DFT results

Task: estimate the r2SCAN meta-GGA result for Pb2La2O7 (Fd-3m).
Answer: r2SCAN high-frequency relative permittivity 5.15

Q: What does r2SCAN, of the electrons alone give for LiSrBi (Pnma)?
A: The refractive index anisotropy (Δn) is 0.066 and the real part of the refractive index is 3.150.

Task: estimate the DFT (PBEsol) result for CoCuGa2 (Fm-3m) (on the lattice of CoCuAl2).
Answer: lowest zone-centre optic mode frequency (negative when imaginary) 140.3 cm^-1

Task: estimate the r2SCAN fit to orders result for CaIrO4 (P2/c) (transition: Néel).
Answer: θ_CW (fit to energies of magnetic configurations) -1054 K, width of the magnon spectrum from mapping the energies of magnetic orders onto a spin model 167 meV and magnon velocity from energy mapping 65.3 km s⁻¹

Measurements on unstrained PbTiO3 (P4mm) find a C33 of 70 GPa (single crystal, Brillouin scattering). Measurements on unstrained PbTiO3 (perovskite, P4mm) find a C12 of 97 GPa (300 K, Brillouin scattering) and a C44 of 65 GPa (300 K, Brillouin scattering). Measurements on unstrained PbTiO3 (tetragonal, P4mm) find a C11 of 237 GPa and a C13 of 70 GPa.
Task: estimate the DFT (PBEsol) result for PbTiO3 (P4mm) (+0.75% biaxial strain in the (001) plane).
Answer: elastic stiffness constant C11 250.9 GPa, elastic stiffness constant C12 102.8 GPa, elastic stiffness constant C13 74.25 GPa, elastic stiffness constant C33 67.85 GPa and elastic stiffness constant C44 50.64 GPa

Task: estimate the PW91 result for KScSn2O6 (P4/mmm).
Answer: calculated minimum direct energy gap 2.302 eV

Q: What does DFT (PBEsol) give for TiWTaC (P-6m2)?
A: The average volume per atom is 13.8 Å^3/atom.

Task: estimate the r2SCAN meta-GGA result for KIr2Ga2 (I4/mmm).
Answer: net magnetization 0.00 μB per atom

Q: What does DFT (PBEsol) give for Co3Cu2Be2Al2 (I4/mmm)?
A: The min. plasma freq. over all directions is 4.24 eV, the intraband plasma frequency maximised over crystal directions is 5.05 eV, the rms Fermi velocity is 6.94 10⁵ m/s, the ρλ is 15.3 10⁻¹⁶ Ω m², the resistivity times electron mean free path along the axis where the product is smallest is 13.5 10⁻¹⁶ Ω m² and the resistivity–mean free path product along the least favorable axis is 20.9 10⁻¹⁶ Ω m².

Task: estimate the r2SCAN meta-GGA result for BaMg2Zn2 (I4/mmm).
Answer: volumetric mass density 4.04 g/cc, cohesion energy 1.83 eV atom⁻¹ and DOS at the Fermi level 0.683 per eV per atom

Task: estimate the an independent-particle absorption spectrum (r2SCAN, shifted to HSE06's gap) result for NbOBr2 (Cm) (gap: HSE06, wavelength: 589, thickness: 500).
Answer: calculated offset of the absorption edge above E_g 0.76 eV, spread of the absorption onset energy E_onset between polarisations 0.26 eV, α(589 nm) 0.44 per μm and photovoltaic efficiency limit for an absorber thickness of 500 nm 11.6 %

Q: What does DFT-LDA give for a 2D sheet of ordered In0.5Ga0.5S (R3m) (4 layers)?
A: The cleavage energy E_cl is 0.25 J/m^2.

Q: What does DFT (PBEsol) give for beta-Sn (I41/amd) (at 2 GPa)?
A: The lowest zone-centre optic mode frequency (negative when imaginary) is 46.27 cm^-1.

Task: estimate the r2SCAN meta-GGA result for K2WO4 (C2/m).
Answer: calculated E_g^dir 5.43 eV

Q: What does r2SCAN meta-GGA give for SmAuBi2 (P4/nmm)?
A: The average screening contribution to the Au 4f7/2 shift is 0.18 eV.

Q: What does HSE (33% exact exchange) defect energies with mass action give for CuGaSe2:Be (N_Be = 10^15 cm⁻³, T_growth = 350 °C, anion share = 1, Cu share = 0.83)?
A: The log10 of the free hole concentration p in cm⁻³ is 17.62, the base-10 logarithm of the compensating charge per cubic centimeter is 12.4 and the supersaturation Δμ is -0.619 eV.